First-principles data

| Compound | Space group | Case | Theory | Remark | Result | experiment |
|---|---|---|---|---|---|---|
| rhombohedral Mg1 Pb1 Se2 | R3m | - | DFT-LDA | - | theoretical lowest direct bandgap 1.748 eV | - |
| Sc2AlGaN4 | C2/m | +2.4% biaxial strain in the (001) plane, other dimensions held | DD-r2SCANH | - | theoretical lowest direct bandgap 2.877 eV | - |
| rhombohedral Al5 As2 In1 N4 | R3 | +2.4% biaxial strain in the (0001) plane | GW (G₀W₀@r2SCAN) | - | theoretical lowest direct bandgap 2.472 eV | - |
| cubic Al2 Mn1 V1 | F-43m | -3% uniaxial strain along [110], other dimensions held | DFT-LDA | doubtful: the gap is so narrow that the bands may be crossed or inverted | theoretical lowest direct bandgap 0.516 eV | - |
| monoclinic Au2 Cd1 S3 Si1 Te1 | Cm | - | CAM-B3LYP | - | theoretical lowest direct bandgap 3.567 eV | - |
| rhombohedral O8 Pb3 Ta2 | R-3m | on the lattice of Ba3Ta2O8 | DD-RSH-CAM+SOC | - | theoretical lowest direct bandgap 5.048 eV | - |
| Mg2AuAlTe4 | I-42m | on the lattice of Mg2AgAlTe4 | HSE06 hybrid DFT | - | theoretical lowest direct bandgap 1.960 eV | - |
| tetragonal Bi3 I1 O4 | P4/mmm | - | CAM-B3LYP | - | theoretical lowest direct bandgap 5.269 eV | - |
| HgSnSeTe | P63mc | - | HLE17 | - | theoretical lowest direct bandgap 0.732 eV | - |
| monoclinic Ge1 Sb1 Se1 | C2/m | isolated sheet, 1 layer | HSEsol | - | theoretical lowest direct bandgap 1.420 eV | - |
| Zr3Si5C8 | P3m1 | - | AK13 | - | theoretical lowest direct bandgap 0.554 eV | - |
| monoclinic I5 Li1 Sn2 | C2 | +2% uniaxial strain along [100] | HSE06 hybrid DFT | - | theoretical lowest direct bandgap 1.949 eV | - |
| triclinic C6H12N2O8 | P-1 | - | HISS | - | theoretical lowest direct bandgap 6.237 eV | - |
| tetragonal Br1 Cl1 Hg4 P2 | I-4 | - | r2SCAN meta-GGA | - | theoretical lowest direct bandgap 1.045 eV | - |
| trigonal S1 Te1 Zn2 | P3m1 | +1% uniaxial strain along [11-20] | HSE06 hybrid DFT | - | theoretical lowest direct bandgap 1.281 eV; strain-induced change in total energy 0.550 meV per atom; uniaxial tensile stress (negative in compression) 0.719 GPa | - |
| monoclinic Ba2BiTaO6 | - | +3% biaxial strain in the (100) plane | HSE06 hybrid DFT | - | theoretical lowest direct bandgap 3.483 eV | Ba2BiTaO6 (R-3): band gap 3.2 eV (film, 40 nm, optical absorption) |